{"compound": "Ge1 Mg1 Na2 Te4", "space_group": "#121", "method": "DFT (PBEsol)", "volume [Å³ per atom]": 28.5}
{"compound": "Ba2 Cu1 In6 Ni1", "space_group": "#166", "method": "r2SCAN meta-GGA", "volume [Å³ per atom]": 26.9}
{"compound": "Mg3Hg3Se5Te", "space_group": "P3m1", "method": "PET-OMat-S+D3(BJ) (machine-learned potential)", "volume [Å³ per atom]": 28.6}
{"compound": "Mn1 S8 Zr4", "space_group": "#216", "method": "r2SCAN meta-GGA", "volume [Å³ per atom]": 22.5}
{"compound": "Al1 In1 P1 Sb1", "space_group": "#115", "method": "WC", "volume [Å³ per atom]": 26.9}
{"compound": "WZ AlAs", "system": "[0001] axis strained uniaxially by +1%", "method": "DFT (PBEsol)", "volume [Å³ per atom]": 23.1, "expt.": "unstrained AlAs (F-43m): volume 22.67 Å³/atom (diffraction)"}
{"compound": "MgO", "space_group": "Fm-3m", "system": "+0.8% uniaxial strain along [110]", "method": "DFT (PBEsol)", "volume [Å³ per atom]": 9.4, "expt.": "unstrained MgO (Fm-3m): volume 9.34 Å³/atom (diffraction)"}
{"compound": "Ag1 Au1 Cu2", "space_group": "#123", "method": "r2SCAN meta-GGA", "volume [Å³ per atom]": 14.4}
{"compound": "Ca2PdGa10", "space_group": "I4/mmm", "method": "r2SCAN meta-GGA", "volume [Å³ per atom]": 19.2}
{"compound": "Na1 O8 V4", "space_group": "#8", "method": "r²SCAN+U", "volume [Å³ per atom]": 11.1}
{"compound": "Ra2Zn4AsP3", "space_group": "Amm2", "method": "DFT-LDA", "volume [Å³ per atom]": 21.0}
{"compound": "Sr2Ca2SbBiO", "space_group": "I4mm", "system": "-2% uniaxial strain along [001]", "method": "r²SCAN+D4+SOC", "volume [Å³ per atom]": 27.6}
{"compound": "Mo1 Nb1 W8", "space_group": "#2", "system": "ε_biax = -4.5% in the (001) plane", "method": "r2SCAN meta-GGA", "volume [Å³ per atom]": 15.3}
{"compound": "Be1 Co3 Si4", "space_group": "#166", "method": "r2SCAN meta-GGA", "volume [Å³ per atom]": 11.5}
{"compound": "Fe5 Nb1 V4", "space_group": "#123", "method": "r2SCAN meta-GGA", "volume [Å³ per atom]": 13.0}
{"compound": "Ba1 Bi4 Ca1 Mg4", "space_group": "#67", "method": "r2SCAN meta-GGA", "volume [Å³ per atom]": 31.2}